First-principles data

Ba₄AsS₂ (No. 63) was studied in r²SCAN+rVV10 (remark: metallic, and in good metals electrons carry most of the heat), where its K/G equals 1.90, its vl equals 3.61 km s⁻¹, its transverse wave speed cT equals 2.01 km s⁻¹, its average elastic wave velocity vm equals 2.23 km s⁻¹, its Debye temp. equals 201 K and its minimum phonon thermal conductivity equals 0.39 W m-1 K-1. ScTiO (No. 129) was studied in r2SCAN (remark: metallic, and in good metals electrons carry most of the heat), where its K/G equals 1.97, its vl equals 7.43 km s⁻¹, its transverse wave speed cT equals 4.09 km s⁻¹, its average elastic wave velocity vm equals 4.55 km s⁻¹, its Debye temp. equals 572 K and its minimum phonon thermal conductivity equals 1.5 W m-1 K-1. Within r2SCAN, Sc₂Pd₉Te (No. 123) (remark: metallic, and in good metals electrons carry most of the heat) is found to have a K/G of 2.88, a vl of 4.71 km s⁻¹, a transverse wave speed cT of 2.29 km s⁻¹, an average elastic wave velocity vm of 2.58 km s⁻¹, a Debye temp. of 304 K and a minimum phonon thermal conductivity of 0.81 W m-1 K-1. Within r2SCAN, Nb3AsP6O24 (R3) is found to have a K/G of 1.58, a vl of 5.54 km s⁻¹, a transverse wave speed cT of 3.24 km s⁻¹, an average elastic wave velocity vm of 3.59 km s⁻¹, a Debye temp. of 442 K and a minimum phonon thermal conductivity of 1.1 W m-1 K-1. VFe₂AlB₄ (No. 47) was studied in r2SCAN (remark: metallic, and in good metals electrons carry most of the heat), where its K/G equals 1.35, its vl equals 9.24 km s⁻¹, its transverse wave speed cT equals 5.64 km s⁻¹, its average elastic wave velocity vm equals 6.23 km s⁻¹, its Debye temp. equals 905 K and its minimum phonon thermal conductivity equals 2.7 W m-1 K-1. ordered La₃SbTe₁.₅S₀.₅ (No. 12) was studied in r²SCAN+rVV10 (remark: metallic, and in good metals electrons carry most of the heat), where its K/G equals 1.87, its vl equals 4.08 km s⁻¹, its transverse wave speed cT equals 2.28 km s⁻¹, its average elastic wave velocity vm equals 2.54 km s⁻¹, its Debye temp. equals 236 K and its minimum phonon thermal conductivity equals 0.47 W m-1 K-1. Within r2SCAN, tetragonal lanthanum iron oxyarsenide is found to have a K/G of 1.79, a vl of 4.71 km s⁻¹, a transverse wave speed cT of 2.67 km s⁻¹, an average elastic wave velocity vm of 2.96 km s⁻¹, a Debye temp. of 335 K and a minimum phonon thermal conductivity of 0.80 W m-1 K-1. As measured, it has a Debye temperature of 320 K (in the orthorhombic, antiferromagnetic phase, from the low-temperature heat capacity, on single crystals). Within r²SCAN+rVV10, LaSe₂S (No. 63) (remark: metallic, and in good metals electrons carry most of the heat) is found to have a K/G of 1.78, a vl of 4.09 km s⁻¹, a transverse wave speed cT of 2.32 km s⁻¹, an average elastic wave velocity vm of 2.58 km s⁻¹, a Debye temp. of 266 K and a minimum phonon thermal conductivity of 0.58 W m-1 K-1. Within r²SCAN+rVV10, Ba₂GaAsO (No. 11) is found to have a K/G of 2.45, a vl of 3.49 km s⁻¹, a transverse wave speed cT of 1.79 km s⁻¹, an average elastic wave velocity vm of 2.01 km s⁻¹, a Debye temp. of 200 K and a minimum phonon thermal conductivity of 0.44 W m-1 K-1. Within r2SCAN, Cu₂AgSn (No. 225) (remark: metallic, and in good metals electrons carry most of the heat) is found to have a K/G of 4.49, a vl of 3.92 km s⁻¹, a transverse wave speed cT of 1.62 km s⁻¹, an average elastic wave velocity vm of 1.84 km s⁻¹, a Debye temp. of 219 K and a minimum phonon thermal conductivity of 0.64 W m-1 K-1. Within r2SCAN, Zr₅Nb (No. 65) (remark: metallic, and in good metals electrons carry most of the heat) is found to have a K/G of 3.65, a vl of 4.33 km s⁻¹, a transverse wave speed cT of 1.94 km s⁻¹, an average elastic wave velocity vm of 2.19 km s⁻¹, a Debye temp. of 231 K and a minimum phonon thermal conductivity of 0.58 W m-1 K-1. NiSe₂ (nickel diselenide) (No. 164) was studied in r²SCAN+rVV10 (remark: metallic, and in good metals electrons carry most of the heat), where its K/G equals 2.13, its vl equals 3.88 km s⁻¹, its transverse wave speed cT equals 2.09 km s⁻¹, its average elastic wave velocity vm equals 2.33 km s⁻¹, its Debye temp. equals 264 K and its minimum phonon thermal conductivity equals 0.65 W m-1 K-1. In the lab, NiSe2 (Pa-3) shows a Debye temperature of 297 K (calorimetric, low-temperature limit).